ordered Hg0.5Zn0.5PbBi2 (#82) was studied in PBEsol+D3(BJ), where its density of states within about 0.2 eV of the Fermi level equals 0.246 states/eV per atom. Within r2SCAN+U, Cs2Mo3O(PO4)(P2O7)2 (#11) is found to have a mean Bader charge (Cs) of 0.93 e, a mean Bader charge (Mo) of 2.37 e, a mean Bader charge (P) of 3.89 e and a mean Bader charge (O) of -1.50 e. Within r2SCAN+rVV10 with HSE06 band edges, P41212 SiO2(100) on F-43m AlP(110) is found to have a valence offset (film less substrate) of -3.13 eV and a conduction offset (film less substrate) of 2.16 eV. aluminum monotelluride (#225) (+1.5% uniaxial strain along [001]) was studied in vdW-DF-C09 (remark: without LO-TO splitting), where its top optical phonon equals 149 cm-1. Within DFT (r2SCAN), HfPt5Sb (P4/mmm) is found to have an absorption of a small sphere in water (400 to 700 nm) of 8.5 μm²/μm³ and an absorption of a small sphere in water (700 to 1350 nm) of 4.2 μm²/μm³. A lithium dopant on a magnesium site in ordered Mg0.5Zn0.5Te (#122) (in the growth that favours it most) was studied in r2SCAN+rVV10 with HSE06 band edges, where its formation energy with Fermi level at valence band top (charge +1) equals 1.30 eV, its formation energy with Fermi level at valence band top (charge 0) equals 1.22 eV and its formation energy with Fermi level at valence band top (charge -1) equals 1.32 eV. Within DFT (r2SCAN), ordered Hf2Sb0.25As0.75 (#38) is found to have a volume of 19.7 Å³/atom. amorphous Si50K29B21 oxide was studied in r2SCAN+rVV10 (remark: a learned potential made the glass), where its harmonic heat capacity (100 K) equals 0.349 J/(g K), its harmonic heat capacity (150 K) equals 0.485 J/(g K), its harmonic heat capacity (200 K) equals 0.594 J/(g K), its harmonic heat capacity (250 K) equals 0.684 J/(g K), its harmonic heat capacity (300 K) equals 0.760 J/(g K) and its harmonic heat capacity (400 K) equals 0.878 J/(g K). LaNi5Si2 (Immm) was studied in DFT (r2SCAN) (remark: metallic, and in good metals electrons carry most of the heat), where its bulk over shear modulus equals 2.17, its longitudinal sound speed equals 5.65 km/s, its transverse sound speed equals 3.02 km/s, its mean sound speed equals 3.37 km/s, its Debye temperature equals 418 K and its minimum lattice thermal conductivity equals 1.1 W/(m K). Within rigid-ion Morse (force field), rhombohedral ScCuO2 (+3% biaxial strain in the (11-20) plane) is found to have a volume of 13.3 Å³/atom. Experiment gives unstrained ScCuO2 (R-3m) a volume of 12.75 Å³/atom (diffraction). TiTaAuC (#160) was studied in DFT (r2SCAN), where its quadrupole coupling size (Ta) equals 955 MHz, its highest NQR line (Ta) equals 205 MHz and its field gradient's asymmetry (C) equals 0.00. Within DFT (r2SCAN), GaAl2As2Sb (I-4m2) is found to have a hole mass (harmonic mean over directions) of 0.196 m_e. Within DFT (r2SCAN), HfTiMoRh (#216) is found to have a mean Bader charge (Hf) of 1.32 e, a mean Bader charge (Ti) of 1.32 e, a mean Bader charge (Mo) of -0.90 e and a mean Bader charge (Rh) of -1.74 e. Within DFT (r2SCAN), the (171) surface of La2Sn5 (#65) is found to have a surface energy of 0.62 J/m2. Within DFT (PBEsol), Hf2PdAg (#123) (remark: doubtful) is found to have a density of states within about 0.2 eV of the Fermi level of 1.024 states/eV per atom and a mean Fermi velocity of 3.401 10⁵ m/s. C16H32N6NiO14 (#2) was studied in r2SCAN+rVV10, where its electrons per atom (filled shells, C 2p) equals 2.7, its band centre from the valence band top (filled shells, C 2p) equals -5.27 eV, its electrons per atom (filled shells, O 2p) equals 4.9 and its band centre from the valence band top (filled shells, O 2p) equals -4.20 eV. Within r2SCAN+U shifted to the HSE06 gap, Ba2LaFeO6 (Fm-3m) is found to have a direct absorption at 589 nm of 0.00 per μm and an efficiency of an ideal solar cell 0.5 μm thick by direct absorption of 8.5 %. A thin (001)-oriented layer of Ru2Co3 (about 13 Å thick ({110} on the underlying cubic axes), with Cu for the outermost Ru) was studied in vdW-DF-C09, where its density of states within about 0.2 eV of the Fermi level equals 1.268 states/eV per atom, its spin polarisation near the Fermi level equals -45.42 % and its largest spin moment on one atom equals 1.622 μB. Fe2RuGe (#47) was studied in DFT (r2SCAN), where its calculated band gap equals 0.00 eV. Ti3Zn4 (#148) was studied in DFT (r2SCAN), where its colour CIELAB (L*) equals 78, its colour CIELAB (a*) equals 1, its colour CIELAB (b*) equals 2 and its colour CIELAB (C*) equals 2. I-42d CuGaTe2(110) on F-43m BAs(110) was studied in r2SCAN+rVV10, where its work of separation equals 0.859 J/m², its shortest distance across equals 1.98 Å and its interface dipole equals -0.783 eV. Within DFT (r2SCAN), Ni2InGe (P21/m) is found to have a mean Bader basin volume (Ni) of 13.3 Å³, a mean Bader basin volume (In) of 18.8 Å³ and a mean Bader basin volume (Ge) of 15.3 Å³. Within DFT (r2SCAN), Ni14RhCu (#38) is found to have a field gradient Vzz (Rh) of -0.57 ×10²¹ V/m², a field gradient's asymmetry (Rh) of 0.29, a field gradient Vzz (Cu) of 0.46 ×10²¹ V/m², a field gradient's asymmetry (Cu) of 0.10, a quadrupole coupling size (Cu) of 2.45 MHz and a highest NQR line (Cu) of 1.23 MHz. Within PBEsol+DMFT, NaRhS2 (#164) (-1% uniaxial strain along [11-20]) is found to have a largest lasting moment of a d shell in the paramagnet of 0.019 μB and a largest instantaneous moment of a d shell of 1.158 μB. Within DFT (r2SCAN), ordered In0.5Al0.5P0.5Sb0.5 (#160) (-2.4% biaxial strain in the (0001) plane) (remark: without LO-TO splitting) is found to have a top optical phonon of 363 cm-1. A neutral aluminum vacancy defect (next to 4 Al, 2 Ru and 8 Ti) in Ti4TaRu3Al2 (#99) (40-atom cell, from the pure elements) was studied in PET-OMAD-S (machine-learned potential), where its defect formation energy equals 1.78 eV. Within DFT (r2SCAN), In3Al2B3P8 (#16) is found to have a density of 3.800 g/cm³, a mean distance to the nearest neighbour of 2.177 Å, a lattice constant a of 5.218 Å, a lattice constant b of 5.261 Å, a lattice constant c of 10.80 Å and a mean distance from In to its 4 nearest neighbours of 2.481 Å. CuSO4 (Pnma) was studied in r2SCAN+U+rVV10, where its largest atomic moment equals 0.76 μB, its magnetisation equals 0.00 T and its lead of parallel spins over the best other order equals -9 meV per magnetic atom. Experiment gives CuSO4 (Pnma) an ordered moment of 0.83 μB (for Cu, 4.2 K). The (11-20) surface of ordered Mg0.4Cd0.6S0.6Te0.4 (#160) (8.5 Å film) was studied in sX-LDA, where its surface electron affinity equals 4.04 eV. Zr4SiN2 (Cmcm) was studied in DFT (r2SCAN), where its superconducting gap equals 0.36 meV, its gap spread equals 45 %, its London penetration depth equals 85 nm, its coherence length equals 130 nm, its Sommerfeld coefficient with phonon enhancement equals 11 mJ/(K² mol of formula units) and its states of both spins at Fermi level equals 0.42 per eV per atom. Within DFT (r2SCAN), ordered Rb0.5K0.5SbO2 (#5) is found to have a mean electron mass of 0.79 m_e. Ba2LaSnS5 (#36) was studied in r2SCAN+rVV10, where its states at Fermi level with spin-orbit coupling equals 0.05 per eV per atom.